{"compound": "S2 Si1", "space_group": "P2_1/c", "method": "GW (G₀W₀@r2SCAN)", "calculated least direct gap [eV]": 5.10, "quasiparticle weight at valence top": 0.78, "quasiparticle weight at conduction bottom": 0.81}
{"compound": "rhombohedral As", "method": "optB88-vdW", "bulk modulus [GPa]": 40, "expt.": "bulk modulus = 59 GPa"}
{"compound": "V12Ge3As", "space_group": "Pmmm", "method": "r2SCAN meta-GGA", "interband ε2 (0.5 eV)": 64, "interband ε2 (0.75 eV)": 42, "interband ε2 (1 eV)": 39, "interband ε2 (1.25 eV)": 47, "interband ε2 (1.5 eV)": 39, "interband ε2 (2 eV)": 33}
{"compound": "Mn3 P2 Pd1", "space_group": "Pmc2_1", "method": "r2SCAN meta-GGA", "plasma frequency [eV]": 1.71, "rms Fermi velocity [×10⁵ m/s]": 4.05, "resistivity times mean free path [×10⁻¹⁶ Ω m²]": 69.3, "lowest plasma frequency [eV]": 0.67, "highest plasma frequency [eV]": 2.19, "resistivity times mean free path along best axis [×10⁻¹⁶ Ω m²]": 42.6}
{"compound": "Ca1 Cu1 Se3 Sr1", "space_group": "Cmcm", "method": "r2SCAN+rVV10", "wavelength (dip in reflectance) [nm]": 650, "reflectance (dip in reflectance) [%]": 6}
{"compound": "P1 Rh1 Ta1", "space_group": "Pnma", "method": "r2SCAN meta-GGA", "field gradient Vzz (Ta) [×10²¹ V/m²]": -10.3, "field gradient's asymmetry (Ta)": 0.29, "quadrupole coupling size (Ta) [MHz]": 791, "highest NQR line (Ta) [MHz]": 168, "field gradient Vzz (Rh) [×10²¹ V/m²]": 1.70, "field gradient's asymmetry (Rh)": 0.17}
{"compound": "Bi3 Cu3 Se1 Te5", "space_group": "Cm", "method": "r2SCAN meta-GGA", "hole mass (harmonic mean over directions) [m_e]": 0.150}
{"compound": "gamma-MoC", "space_group": "P-6m2", "system": "wavelength: 1240, thickness: 10", "method": "r2SCAN meta-GGA", "yellowness b*": -5, "chroma C*": 5, "share of sunlight that a flat surface absorbs [%]": 52, "transmittance of daylight through a film 10 nm thick [%]": 20, "width of the hyperbolic range of photon energy [eV]": 0.02, "contrast of the reflectance between polarisations at 1240 nm [points]": 14}
{"compound": "Li2 Se3 Si1", "space_group": "Cmc2_1", "method": "r2SCAN meta-GGA", "energy above hull [meV/atom]": 9, "cohesive energy [eV/atom]": 3.57, "density [g/cm³]": 3.35}
{"compound": "Cu3 Rh2 Sr2", "space_group": "C2/m", "method": "r2SCAN meta-GGA", "shear modulus [GPa]": 28.1, "Young's modulus [GPa]": 75.0, "Poisson ratio": 0.33, "density [g/cm³]": 6.83, "hydrostatic bulk modulus [GPa]": 72.9, "universal anisotropy index": 3.1}
{"compound": "Ge4 Li4 Sm3", "space_group": "Immm", "method": "r2SCAN meta-GGA", "unscreened plasma energy of free electrons [eV]": 2.77, "least unscreened plasma energy over polarisations [eV]": 2.21, "lowest plasmon [eV]": 14.48, "sunlight absorbed by an opaque piece [%]": 54, "daylight through a 10 nm film [%]": 29, "width of hyperbolic range [eV]": 0.00}
{"compound": "As2 Ba1 O6", "space_group": "P6_3/mcm", "system": "T = 300 K", "method": "r2SCAN meta-GGA", "median speed (heat carriers along the worst direction) [km/s]": 2.1, "median lifetime (heat carriers along the worst direction) [ps]": 20}
{"compound": "BaSrMnZn2As2O2", "space_group": "I4mm", "system": "-0.5% biaxial strain in the (001) plane", "method": "BEEF-vdW", "largest spin moment on one atom [μB]": 4.218}
{"compound": "Sc3PdCu2Al3", "space_group": "P-62m", "method": "r2SCAN meta-GGA", "quadrupole coupling size (Pd) [MHz]": 105, "highest NQR line (Pd) [MHz]": 31.4, "field gradient Vzz (Cu) [×10²¹ V/m²]": 4.62, "field gradient's asymmetry (Cu)": 0.00, "quadrupole coupling size (Cu) [MHz]": 24.6, "highest NQR line (Cu) [MHz]": 12.3}
{"compound": "As2 Fe1 Mo1", "space_group": "P2_1/m", "system": "NSP calculation", "method": "r2SCAN meta-GGA", "volume [Å³ per atom]": 14.9}
{"compound": "Be2 Cd1 Te4 Zn1", "space_group": "Pc", "method": "WC", "calculated band gap [eV]": 1.84}
{"compound": "Ba4As2HBr", "space_group": "R-3m", "method": "PET-OMAD-S (machine-learned potential)", "lowest optical phonon at the zone centre (negative if imaginary) [cm⁻¹]": 31.00}
{"compound": "FeRu2(CO)6Cl6·3H2O", "space_group": "P-1", "method": "r2SCAN+U+rVV10", "volume [Å³ per atom]": 15.5, "expt.": "volume = 16.04 Å³/atom (120 K, diffraction)"}
{"compound": "Au1 Ba2 Pd2", "space_group": "Immm", "method": "r2SCAN meta-GGA", "interband ε2 (3 eV)": 9.3, "interband ε2 (5 eV)": 6.5}
{"compound": "Hf1 Mg1 N2", "space_group": "I4_1/amd", "method": "HSE06 + SOC", "undoped conductivity over relaxation time (a, 900 K) [×10¹⁸ per Ω m s]": 0.00016, "undoped conductivity over relaxation time (c, 900 K) [×10¹⁸ per Ω m s]": 5.3e-05}
{"compound": "Cr5 O10 P2", "space_group": "P-1", "method": "r2SCAN+U", "shear modulus [GPa]": 39.0, "Young's modulus [GPa]": 98.3, "Poisson ratio": 0.26, "density [g/cm³]": 3.85, "hydrostatic bulk modulus [GPa]": 42.7, "universal anisotropy index": 4.7}
{"compound": "NbNi2Ag", "space_group": "P4/mmm", "method": "r2SCAN meta-GGA", "lowest optical phonon at the zone centre (negative if imaginary) [cm⁻¹]": 110.4}
{"compound": "CsCl-type RuTi", "method": "PET-OMAD-S (machine-learned potential)", "volume [Å³ per atom]": 14.1, "expt.": "volume = 14.47 Å³/atom (diffraction)"}
{"compound": "Pd6SnTeS", "space_group": "I4mm", "method": "r2SCAN meta-GGA", "remark": "metallic, and in good metals electrons carry most of the heat", "bulk over shear modulus": 3.61, "longitudinal sound speed [km/s]": 4.08, "transverse sound speed [km/s]": 1.84, "mean sound speed [km/s]": 2.07, "Debye temperature [K]": 237, "minimum lattice thermal conductivity [W/(m K)]": 0.64}
{"compound": "Au2 Sn1 Tb2", "space_group": "P4/mbm", "method": "r2SCAN meta-GGA", "field gradient Vzz (Sn) [×10²¹ V/m²]": 3.11, "field gradient's asymmetry (Sn)": 0.00}
{"compound": "α-Ti2Se", "system": "(010) surface, Ti termination above TiSe", "method": "r2SCAN meta-GGA", "work function [eV]": 3.93}
{"compound": "Cu1 Fe2 Pt2", "space_group": "C2/m", "method": "r2SCAN + SOC", "magnetic anisotropy constant [MJ/m³]": 3.49, "magnetic anisotropy energy [meV per magnetic atom]": 0.74, "magnetic anisotropy field [T]": 7.3, "magnetic hardness parameter": 1.74, "bound on the energy product [kJ/m³]": 289, "spin magnetisation [T]": 1.20}
{"compound": "Co1 Ga1 Ru1 Y2", "space_group": "Imm2", "method": "r2SCAN meta-GGA", "site moments (Y) [μB]": -0.06, "site moments (Co) [μB]": 1.48, "site moments (Ru) [μB]": 0.41}
{"compound": "Cs3 F8 Mg1 Rb3", "space_group": "R-3m", "method": "r2SCAN meta-GGA", "electron density of states mass [m_e]": 0.67, "effective density of conduction states at 300 K [per cm³]": 1.4e+19, "distance to the next conduction band [eV]": 1.83, "hole mass [m_e]": 5.8, "hole density of states mass [m_e]": 11, "effective density of valence states at 300 K [per cm³]": 9.4e+20}
{"compound": "Pnma Sb2Se3(100) covered by Ibam SiS2(010)", "method": "r2SCAN+rVV10", "work of separation [J/m²]": 0.18, "shortest distance across [Å]": 3.51, "interface dipole [eV]": -0.08}
{"compound": "Cu4 Si3 Y2 Zn1", "space_group": "P-4m2", "method": "r2SCAN meta-GGA", "plasma frequency [eV]": 5.09, "rms Fermi velocity [×10⁵ m/s]": 7.15, "resistivity times mean free path [×10⁻¹⁶ Ω m²]": 14.6, "lowest plasma frequency [eV]": 4.64, "highest plasma frequency [eV]": 5.31, "resistivity times mean free path along best axis [×10⁻¹⁶ Ω m²]": 13.1}
{"compound": "C2 W1 Y2", "space_group": "P4_2/mnm", "method": "r2SCAN meta-GGA", "absorption of a small sphere in water (400 to 700 nm) [μm²/μm³]": 17, "absorption of a small sphere in water (700 to 1350 nm) [μm²/μm³]": 6.2}